MgZn7Se8 (space group #216) was studied in r2SCAN meta-GGA, where its energy of formation equals -0.92 eV per atom.
K3Cu2F7 (space group I4/mmm) was studied in r2SCAN+U, where its energy above hull equals 18 meV/atom and its density equals 3.63 g/cm³.
InGeTe3 (space group #148) (at T = 300 K) was studied in r2SCAN+rVV10, where its lattice thermal conductivity equals 1.7 W/(m K), its isotopically pure lattice thermal conductivity equals 1.7 W/(m K), its lattice thermal conductivity in 100 nm grains equals 1.2 W/(m K), its lattice thermal diffusivity equals 1.4 mm²/s, its isochoric heat capacity equals 1.26 MJ/(m³ K) and its heat capacity weighted anharmonic linewidth percent of frequency equals 2.7. When it is measured, the thermal conductivity is 0.75 W/(m K) (polycrystal, 95% dense, 295 K, laser flash).
mazorite (Ba3(PO4)2) was studied in r2SCAN meta-GGA, where its static permittivity equals 13.7.
Within r2SCAN+rVV10, LiTl2U2S6 (space group C2/m) is found to have an energy of formation of -1.33 eV per atom.
BaMg3Sn2 (space group #12) was studied in HSE06+SOC, where its undoped Seebeck coefficient (300 K) equals 14 μV/K, its undoped Seebeck coefficient (600 K) equals 18 μV/K and its undoped Seebeck coefficient (900 K) equals 20 μV/K.
Within r2SCAN shifted to the HSE06 gap, Ra2NdCu2NbO8 (space group #123) is found to have a refractive index at long wavelengths of 2.29, an electronic permittivity of 5.23, a refractive index at 589 nm of 2.46, a birefringence at long wavelengths of 0.293, a birefringence at 589 nm of 0.452 and an onset of direct absorption at 1 per μm of 3.00 eV.
Sc3TeS (space group #62) was studied in r2SCAN meta-GGA, where its shear modulus equals 45 GPa and its Young's modulus equals 112 GPa.